Task: estimate the r2SCAN+U result for TlNi2IrO6 (R3).
Answer: nearest neighbours (Ir–O) 1.96 Å, nearest neighbours (Ni–O) 2.01 Å and nearest neighbours (Tl–O) 2.18 Å

Task: estimate the r²SCAN result for Ba4Lu6O13 (Iba2) (remark: without LO-TO splitting).
Answer: top optical phonon 745 cm⁻¹

Task: estimate the r2SCAN+rVV10 result for Ba2NdRuO6 (C2/m) (remark: 4f moments left out).
Answer: net moment 0.00 μB per atom

Q: What does r2SCAN+D3(BJ)-ATM give for BiTaS4 (I41/a)?
A: The calculated band gap is 1.15 eV.

Q: What does r²SCAN give for SrAu2S2 (I41/amd)?
A: The density is 7.42 g/cm³ and the cohesive energy is 3.96 eV/atom.

Task: estimate the r²SCAN result for copper(II) orthophosphate (P21/c) (remark: the magnetic order is undecided).
Answer: largest atomic moment 0.70 μB, magnetisation 0.00 T and lead of parallel spins over the best other order -8 meV per magnetic atom
In the lab, Cu3(PO4)2 (P-1) shows an ordered moment of 0.68 μB (for Cu).

Q: What does r2SCAN with spin–orbit coupling give for MoFeRhPt (I-4m2)?
A: The spin magnetisation is 0.51 T.

Q: What does r2SCAN+U give for Mg2FeNb2O8 (C2/c)?
A: The energy above hull is 10 meV/atom and the density is 4.76 g/cm³.

Q: What does r²SCAN give for the neutral V_La defect in La6HfO12 (R-3) (La-rich)?
A: The unrelaxed formation energy is 14.49 eV and the change of net moment is -1.1 μB.

Q: What does r²SCAN give for Y4Au3Ge (Pmm2)?
A: The reflectance (450 nm) is 45 %, the reflectance (550 nm) is 48 %, the reflectance (633 nm) is 55 % and the reflectance (650 nm) is 55 %.

Task: estimate the GGA-PBEsol result for LaFeNiSi2 (I-4m2).
Answer: energy of formation -0.73 eV per atom

Task: estimate the r²SCAN result for Sc3Pd2Si4 (C2/m).
Answer: interband ε2 (3 eV) 13 and interband ε2 (5 eV) 9.2

Q: What does r2SCAN+rVV10 give for amorphous (Al2O3)0.75(P2O5)0.25 (remark: a learned potential made the glass)?
A: The electronic dielectric constant is 2.59 and the static dielectric constant is 6.80.

Q: What does r²SCAN give for K3Na2ReO6 (C2/m)?
A: The electrons per atom (filled shells, K 3p) is 5.9, the band centre from the valence band top (filled shells, K 3p) is -12.33 eV, the electrons per atom (filled shells, Re 5d) is 3.8, the band centre from the valence band top (filled shells, Re 5d) is -4.32 eV, the electrons per atom (filled shells, O 2p) is 5.0 and the band centre from the valence band top (filled shells, O 2p) is -1.63 eV.

Task: estimate the r2SCAN+U+rVV10 result for NH4Fe3(SO4)2(OH)6 (C2).
Answer: hole mass (along b) 4.3 m_e and hole mass (at 21° from the normal to the ab plane) 14 m_e

Q: What does PBEsol+SOC give for CrMn2Si (Fm-3m)?
A: The density of states within about 0.2 eV of the Fermi level is 0.866 states/eV per atom.

Task: estimate the r²SCAN result for M-europium tantalate.
Answer: hole mass (normal to the bc plane) 1.8 m_e, hole mass (along c) 3.7 m_e and hole mass (along b) 8.5 m_e

Task: estimate the r2SCAN+rVV10 result for C19H12O2S2 (C2/c).
Answer: quadrupole coupling size (S) 27.9 MHz and highest NQR line (S) 15.1 MHz

Q: What does r2SCAN+U+rVV10 give for FrNiCl3 (P63/mmc)?
A: The field gradient Vzz (Cl) is -8.57 ×10²¹ V/m², the field gradient's asymmetry (Cl) is 0.44, the quadrupole coupling size (Cl) is 16.9 MHz and the highest NQR line (Cl) is 8.74 MHz.

Task: estimate the r2SCAN+rVV10 result for Ag2CdGeTe4 (I-4).
Answer: elastic constant (C16) -0.2 GPa

Q: What does r²SCAN give for Hf2Pd3Cu (P4mm)?
A: The elastic constant (C11) is 219 GPa, the elastic constant (C12) is 154 GPa, the elastic constant (C13) is 121 GPa, the elastic constant (C33) is 287 GPa, the elastic constant (C44) is 66.4 GPa and the elastic constant (C66) is 107 GPa.

Q: What does r²SCAN give for Mg4RhIrSn2 (P-6m2)?
A: The energy of formation is -0.47 eV per atom.

Task: estimate the r2SCAN+rVV10 result for AgSn2Se4 (Fd-3m).
Answer: nearest neighbours (Ag–Se) 2.58 Å and nearest neighbours (Sn–Se) 2.78 Å

Task: estimate the r2SCAN shifted to the HSE06 gap with spin–orbit coupling result for Na2PbAt4 (Cmmm).
Answer: refractive index at 589 nm (along a) 2.98, refractive index at 589 nm (along b) 2.93 and refractive index at 589 nm (along c) 3.71